Simulation summary

## trigonal Ti3FeAl3Si2 (space group P31m)
HSEsol results
D(E) averaged from about 0.4 eV below to about 0.4 eV above E_F: 0.491 states/eV per atom

## tetragonal ZrPd5Zn4 (space group P4/mmm), Hg_Zn defect (site 2 of 2), site fraction 1/16
r²SCAN results
D(E) averaged from about 0.4 eV below to about 0.4 eV above E_F: 0.419 states/eV per atom

## Ga4AlBN4Bi2 (space group Cm)
HISS results
D(E) averaged from about 0.4 eV below to about 0.4 eV above E_F: 0.141 states/eV per atom

## 6R-TaS2 (space group R3m), Fe substituting for Ta (site 1 of 2), 1 in 8
r²SCAN results
D(E) averaged from about 0.4 eV below to about 0.4 eV above E_F: 0.400 states/eV per atom

## tetragonal Mo2RhPt (space group P4/mmm)
MVS results
D(E) averaged from about 0.4 eV below to about 0.4 eV above E_F: 0.757 states/eV per atom

## Zr3Pt4 (space group R-3), Pd substituting for Pt (site 1 of 3), 1 in 16
AM05 results
D(E) averaged from about 0.4 eV below to about 0.4 eV above E_F: 0.664 states/eV per atom

## Zr6MnSi2 (space group P-62m)
r2SCAN+rVV10 results
D(E) averaged from about 0.4 eV below to about 0.4 eV above E_F: 0.997 states/eV per atom

## cubic Laves phase PuPt2, neutral v_Pu defect, 24-atom supercell
HISS results
D(E) averaged from about 0.4 eV below to about 0.4 eV above E_F: 0.779 states/eV per atom
spin polarization ratio near the Fermi energy: 37.55 %
total magnetic moment per cell: 38.73 μ_B
largest single-site spin moment (m_max): 5.256 μ_B

## orthorhombic Sc3CoCu2 (space group Cmmm), W_Sc defect (8-fold site), with 16.7% tungsten
r²SCAN results
D(E) averaged from about 0.4 eV below to about 0.4 eV above E_F: 0.658 states/eV per atom
spin polarization ratio near the Fermi energy: 3.81 %
total magnetic moment per cell: 1.565 μ_B
largest single-site spin moment (m_max): 1.253 μ_B

## tetragonal Sr2Pt3AuSi4 (space group P-4m2)
r²SCAN results
D(E) averaged from about 0.4 eV below to about 0.4 eV above E_F: 0.402 states/eV per atom

## monoclinic YHfP2 (space group C2/m)
BEEF-vdW results
D(E) averaged from about 0.4 eV below to about 0.4 eV above E_F: 0.349 states/eV per atom

## monoclinic Y6C2PS3 (space group C2/m)
GGA-PBEsol results
D(E) averaged from about 0.4 eV below to about 0.4 eV above E_F: 0.163 states/eV per atom

## copper aluminate spinel, +1% strain applied along the [111] axis
TM results
D(E) averaged from about 0.4 eV below to about 0.4 eV above E_F: 0.427 states/eV per atom
spin polarization ratio near the Fermi energy: -86.32 %
largest single-site spin moment (m_max): 0.659 μ_B

## orthorhombic ordered LaPtSb0.25P0.75 (space group Imm2)
LDA results
D(E) averaged from about 0.4 eV below to about 0.4 eV above E_F: 0.445 states/eV per atom

## In2SnGeGa2Se6 (space group Amm2)
LDA results
D(E) averaged from about 0.4 eV below to about 0.4 eV above E_F: 0.379 states/eV per atom

## tetragonal Hf2Ge (space group I4/mcm)
HSE12s results
D(E) averaged from about 0.4 eV below to about 0.4 eV above E_F: 0.347 states/eV per atom

## rhombohedral Co3AsO8 (space group R-3m), at 20 GPa
v2-sregTM results
D(E) averaged from about 0.4 eV below to about 0.4 eV above E_F: 0.492 states/eV per atom
spin polarization ratio near the Fermi energy: -80.69 %
largest single-site spin moment (m_max): 0.519 μ_B

## tetragonal Zr2AgIn (space group I4/mmm), Pb_In defect, site fraction 1/8
r2SCAN+rVV10 results
D(E) averaged from about 0.4 eV below to about 0.4 eV above E_F: 0.893 states/eV per atom

## L12-ordered CrPt3
MS-B86bl results
D(E) averaged from about 0.4 eV below to about 0.4 eV above E_F: 1.012 states/eV per atom
spin polarization ratio near the Fermi energy: 53.65 %
largest single-site spin moment (m_max): 2.924 μ_B
experiment: ordered moment = 2.88 μB (for Cr, polarized neutron diffraction)

## orthorhombic Co2NiCuAl4 (space group Pmm2), Mn_Co defect (site 2 of 2), site fraction 1/8
HSE results
D(E) averaged from about 0.4 eV below to about 0.4 eV above E_F: 0.254 states/eV per atom

## cubic RuCu3Al8 (space group Pm-3m), Fe_Al defect, site fraction 1/32
r2SCAN+rVV10 results
D(E) averaged from about 0.4 eV below to about 0.4 eV above E_F: 0.381 states/eV per atom
spin polarization ratio near the Fermi energy: -5.36 %
total magnetic moment per cell: 3.025 μ_B
largest single-site spin moment (m_max): 3.133 μ_B

## orthorhombic VNbO4 (space group Pmma)
HSE results
remark: doubtful: the result may owe much to the strain of another method's geometry
D(E) averaged from about 0.4 eV below to about 0.4 eV above E_F: 0.176 states/eV per atom
spin polarization ratio near the Fermi energy: 49.02 %
largest single-site spin moment (m_max): 1.273 μ_B

## hexagonal Mg2FeGa3 (space group P63/mmc), neutral Mg_Fe defect, 36-atom supercell
r2SCAN+rVV10 results
D(E) averaged from about 0.4 eV below to about 0.4 eV above E_F: 0.351 states/eV per atom
spin polarization ratio near the Fermi energy: -31.39 %
total magnetic moment per cell: 9.757 μ_B
largest single-site spin moment (m_max): 2.318 μ_B

## tetragonal Fe5Sn7 (space group I4mm), In_Sn defect (site 1 of 3), site fraction 1/21
GGA-PBEsol results
D(E) averaged from about 0.4 eV below to about 0.4 eV above E_F: 0.748 states/eV per atom
spin polarization ratio near the Fermi energy: -41.51 %
total magnetic moment per cell: 20.92 μ_B
largest single-site spin moment (m_max): 1.909 μ_B

## monoclinic Y5ScAs3Te3 (space group Cm)
rMS-RPBEl results
D(E) averaged from about 0.4 eV below to about 0.4 eV above E_F: 0.383 states/eV per atom

## trigonal ZrMo2SiC4 (space group P3m1), Ta_Zr defect, site fraction 1/4
GGA-PBEsol results
D(E) averaged from about 0.4 eV below to about 0.4 eV above E_F: 0.349 states/eV per atom

## Hf2ZrNbS8 (space group P3m1), at 8 GPa
optB88-vdW results
D(E) averaged from about 0.4 eV below to about 0.4 eV above E_F: 0.243 states/eV per atom

## RuPtNi2Al2 (space group P4mm), neutral Al-on-Ni antisite (13-fold site), 24-atom cell
r²SCAN results
D(E) averaged from about 0.4 eV below to about 0.4 eV above E_F: 0.736 states/eV per atom

## monoclinic ordered MoReS2.5Se1.5 (space group Pm)
LDA results
D(E) averaged from about 0.4 eV below to about 0.4 eV above E_F: 0.417 states/eV per atom

## cubic perovskite BaNbO3 (space group Pm-3m)
OFR2 results
D(E) averaged from about 0.4 eV below to about 0.4 eV above E_F: 0.257 states/eV per atom

## orthorhombic Os2Au5Si (space group Pbam), in the Fe2Au5Si lattice
optB86b-vdW results
D(E) averaged from about 0.4 eV below to about 0.4 eV above E_F: 0.652 states/eV per atom

## CrWN2 (space group Cm), neutral Cr-on-N antisite (site 1 of 2), 32-atom cell
r²SCAN results
remark: doubtful
D(E) averaged from about 0.4 eV below to about 0.4 eV above E_F: 0.382 states/eV per atom
spin polarization ratio near the Fermi energy: -2.97 %
total magnetic moment per cell: 1.916 μ_B
largest single-site spin moment (m_max): 2.752 μ_B